| formula | cell volume V [Å³], experimental |
|---|---|
| Hg2Mn2F6S (pyrochlore, Fd-3m, 88 atoms per cell) | 1320 |
| LiAlH4 (P21/c, 24 atoms per cell, diffraction) | 275 |
| CuMnAs (orthorhombic Pnma, Pnma, 12 atoms per cell, X-ray diffraction) | 186 |
| BaYb2NiO5 (Pnma, 36 atoms per cell, diffraction) | 477 |